Simulation summary

InGaN2(100) [wurtzite (11-20)]/KTaO3(110) interface, lattice match 2 by r²SCAN+rVV10 with HSE06 band edges → valence band lineup (film measured from the substrate) 1.93 eV, conduction band lineup (film measured from the substrate) 0.0952 eV
rhombohedral selenium(VI) fluoride [R-3] by optB86b-vdW → calculated density 3.29 g/cm³, decomposition energy ΔEd (compound minus competing phases) -374 meV per atom
orthorhombic ferrosoferric oxide [Imma] by r²SCAN+U → Js 0.62 T; vs experiment: Fe3O4 (spinel, Fd-3m): saturation magnetisation 0.6 T (293 K)
Pt3NiS8 [R-3m], +2.4% biaxial strain in the (10-10) plane by r²SCAN+D3(BJ) → volume 19.8 Å³/atom
cubic MnNi2Zn [Fm-3m], (110) surface plane, t_film = 4.0 Å by GGA-PBEsol → E_vac − EF 4.50 eV
monoclinic In2N4ScY [Pm] by GGA-PBEsol → theoretical VBM–CBM gap 0.75 eV
V4Rh5Cu [P4/mmm] by r²SCAN → EFG tensor eigenvalue Vzz for Cu 0.54 ×10²¹ V/m², quadrupole asymmetry parameter for copper 0.01, size of the Cu NMR quadrupolar coupling CQ 2.88 MHz, frequency of the uppermost Cu NQR line 1.44 MHz
monoclinic Cl6InK2Na [P21/c] by HSE → theoretical minimum direct band gap 5.15 eV, theoretical energy gap including spin-orbit interaction 5.09 eV
monoclinic Ba3O9VZr2 [C2/m] by r²SCAN+U → electron eff. mass (3° off the (100) normal) 1.1 m_0, electron effective mass along b 2.9 m_0, effective mass mn* for electrons 3° away from the c axis 7.1 m_0
La2TeF4 [R-3m], at 300 K by r²SCAN → phonon thermal conductivity in the a direction inside one 100 nm grain 2.4 W/m·K, lattice contribution to the thermal conductivity along b within one grain of size 100 nm 2.4 W/m·K, intragranular κ_lat along the c axis (grain size 100 nm) 1.8 W/m·K
monoclinic Mg2N6Ta2Ti [C2/m] by HSE06 with spin–orbit coupling → intrinsic carrier concentration ni at T = 900 K 3.1e+15 cm⁻³
AuSe2Br [Cm] by r²SCAN+rVV10 → nearest-neighbour Au–Se distance 2.51 Å, dNN(Se–Se) 2.52 Å, nearest-neighbour Se–Br distance 2.79 Å
tetragonal Br5Cs2IZr [I4mm] by r²SCAN+rVV10 shifted to the HSE06 gap → n∞ 1.95, high-frequency dielectric constant 3.80, refractive index at a wavelength of 589 nm 2.03, double refraction at long wavelengths 0.033, birefringence (λ = 589 nm) 0.051, Abbe number Vd 14
CsCl-type lithium aluminide, (310) surface plane by r²SCAN → E_vac − EF 3.51 eV
orthorhombic NPdTi3 [Imma] by r²SCAN → shear modulus μ 84.1 GPa, Young's modulus E 221 GPa, lateral contraction ratio ν 0.31, calculated density 6.41 g/cm³, bulk modulus (K) 196 GPa
orthorhombic silicon dioxide [Pnnm] by r²SCAN → volume 15.7 Å³/atom; vs experiment: SiO2 (P3121): volume 12.56 Å³/atom (diffraction)